Within HSE06, Sr₂CdZnS₄ [No. 121] is found to have a calculated lowest direct bandgap of 2.94 eV and a calculated fundamental gap including spin–orbit effects of 2.63 eV. Tl₂PuTa₃O₁₂ [No. 166] was studied in HSE06, where its calculated lowest direct bandgap equals 2.44 eV. Within HSE06, B1 lead monoselenide is found to have a calculated lowest direct bandgap of 0.79 eV. Experimentally, it has a smallest direct gap of 0.29 eV (rocksalt, 300 K, direct). Within HSE06, orthorhombic barium silicide is found to have a calculated lowest direct bandgap of 1.40 eV and a calculated fundamental gap including spin–orbit effects of 1.28 eV. Experimentally, BaSi2 (Pnma) has a band gap of 1.3 eV (orthorhombic, BaSi2 type, 300 K, indirect; one of two listed values). Experimentally, BaSi2 (Pnma) has a smallest direct gap of 1.39 eV (film, 500 nm, 295 K, direct absorption edge from photocurrent spectrum). Cs₂BaPbF₆ [No. 225] was studied in r2SCAN, where its calculated lowest direct bandgap equals 5.28 eV and its calculated fundamental gap including spin–orbit effects equals 4.64 eV. Within HSE06, AcNpN₃ [No. 167] is found to have a calculated lowest direct bandgap of 1.87 eV. Within HSE06, MgGe₄Te₅ [No. 79] is found to have a calculated lowest direct bandgap of 1.05 eV. Within HSE06, BaCaV₂O₇ [No. 62] is found to have a calculated lowest direct bandgap of 4.86 eV and a calculated fundamental gap including spin–orbit effects of 4.84 eV. NaSm(SeO3)(SeO4) [P21/c] was studied in HSE06 (remark: 4f levels left out), where its calculated lowest direct bandgap equals 5.42 eV. MgHfTeO₆ [No. 163] was studied in r2SCAN, where its calculated lowest direct bandgap equals 3.63 eV and its calculated fundamental gap including spin–orbit effects equals 3.61 eV. Within r2SCAN+rVV10, C11H10O2 [P-1] is found to have a calculated lowest direct bandgap of 3.03 eV. Sr3P2O [P4/mbm] was studied in HSE06, where its calculated lowest direct bandgap equals 1.86 eV and its calculated fundamental gap including spin–orbit effects equals 1.09 eV. Within HSE06, ZnSb₂F₈ [No. 12] is found to have a calculated lowest direct bandgap of 5.85 eV, a calculated fundamental gap including spin–orbit effects of 5.73 eV and a calculated smallest direct gap including spin–orbit coupling (SOC) of 5.81 eV. Within HSE06, HgCdPCl [No. 51] is found to have a calculated lowest direct bandgap of 2.60 eV. RaUSi₂O₈ [No. 63] was studied in r2SCAN, where its calculated lowest direct bandgap equals 2.77 eV and its calculated fundamental gap including spin–orbit effects equals 2.49 eV. Within HSE06+D3, CuGe2BP4 [I-42m] is found to have a calculated lowest direct bandgap of 1.32 eV and a theoretical density of 4.36 g/cm3. AuAsO₄ [No. 82] was studied in HSE06, where its calculated lowest direct bandgap equals 3.92 eV, its calculated fundamental gap including spin–orbit effects equals 3.69 eV and its calculated smallest direct gap including spin–orbit coupling (SOC) equals 3.85 eV. ScGaO₃ [No. 33] was studied in PBEsol, where its calculated lowest direct bandgap equals 3.79 eV. FrCuCl₃ [No. 15] was studied in HSE06, where its calculated lowest direct bandgap equals 2.73 eV and its calculated fundamental gap including spin–orbit effects equals 2.72 eV. Bi₂MgSnO₆ [No. 14] was studied in HSE06, where its calculated lowest direct bandgap equals 4.17 eV, its calculated fundamental gap including spin–orbit effects equals 3.50 eV and its calculated smallest direct gap including spin–orbit coupling (SOC) equals 3.63 eV. SbO2(OH)·H2O [Pc] was studied in HSE06, where its calculated lowest direct bandgap equals 4.44 eV. Sr₆Cu₃P₅ [No. 105] was studied in HSE06, where its calculated lowest direct bandgap equals 1.85 eV and its calculated fundamental gap including spin–orbit effects equals 1.78 eV. Within r2SCAN+rVV10, Cs₂Li₂SiTe₄ [No. 2] is found to have a calculated lowest direct bandgap of 1.88 eV and a calculated fundamental gap including spin–orbit effects of 1.73 eV. RbNa₂PbF₈ [No. 10] was studied in r2SCAN, where its calculated lowest direct bandgap equals 2.55 eV and its calculated fundamental gap including spin–orbit effects equals 2.54 eV.